We ran r²SCAN on GeMg2SnSr (I4mm) and found that its average volume per atom is 25.7 Å³/atom. We ran r²SCAN on Au2NiSn4 (R-3m) and found that its average volume per atom is 22.0 Å³/atom. When Ga2IrSc (Cmcm) is calculated with r²SCAN, the average volume per atom is 16.7 Å³/atom. We ran PET-OMat-S (machine-learned potential) on Ca2CdSO6 (R-3) and found that its average volume per atom is 11.6 Å³/atom. We ran r²SCAN on Ti2Ni9Ru (P4/mmm) and found that its average volume per atom is 11.5 Å³/atom. We ran vdW-DF-C09 on Ni5PTi (P4/mmm) and found that its average volume per atom is 11.5 Å³/atom. When N3NbSnSr (I4mm) is calculated with r²SCAN, the average volume per atom is 19.7 Å³/atom. When BaBr4H2Sr (P1) (P1 order with 67% unlike pairs) is calculated with HSE06, the average volume per atom is 28.9 Å³/atom. We ran PBEsol on CaLaZn (I4mm) (+1.6% uniaxial strain along [100]) and found that its average volume per atom is 29.2 Å³/atom. When K2TiN2 (P-3m1) (+1.2% biaxial strain in the (0001) plane) is calculated with rev-vdW-DF2, the average volume per atom is 18.6 Å³/atom. We ran HSE06 on Li2Rb2Te4Zr (C222) and found that its average volume per atom is 36.6 Å³/atom. When Ga2O6Ti7 (C2/m) is calculated with PBEsol, the average volume per atom is 11.6 Å³/atom. When AlCuMg2 (P4mm) is calculated with PBEsol, the average volume per atom is 17.3 Å³/atom. When MoPt4 (I4/m) is calculated with HSE06, the average volume per atom is 15.0 Å³/atom. As measured, Bi2O3 (P-421c) has a volume of 16.88 Å³/atom (diffraction). We ran r²SCAN on Bi2O3 (R32) and found that its average volume per atom is 17.9 Å³/atom. When Al2Co3IrMn2 (P-4m2) is calculated with r²SCAN, the average volume per atom is 12.0 Å³/atom. Measurements on SeO2 (P42/mbc) find a volume of 14.65 Å³/atom (173 K, diffraction). We ran rev-vdW-DF2 on SeO2 (selenium(IV) oxide) (I41/amd) and found that its average volume per atom is 13.2 Å³/atom. When LaGaO3 (Pnma) is measured, the volume is 11.74 Å³/atom (diffraction). We ran PBEsol on orthorhombic perovskite lanthanum gallium oxide and found that its average volume per atom is 11.7 Å³/atom. We ran PBEsol on Zr2CoSi2 (C2/m) (+1.5% uniaxial strain along [001]) and found that its average volume per atom is 15.7 Å³/atom. We ran r2SCAN+rVV10 on C24H32Br6N4Pb (P-1) and found that its average volume per atom is 10.7 Å³/atom. We ran MACE-MPA-0 (machine-learned potential) on C2TaTi (Pmmn) and found that its average volume per atom is 10.7 Å³/atom. We ran r2SCAN+rVV10 on RbLaHgS3 (Cmcm) and found that its average volume per atom is 28.6 Å³/atom. When Al6IrNiPt2 (P3m1) is calculated with r²SCAN, the average volume per atom is 15.3 Å³/atom. We ran r²SCAN on Pb3ZrTi2O9 (P4/mmm) (at 1.5 GPa) and found that its average volume per atom is 12.9 Å³/atom.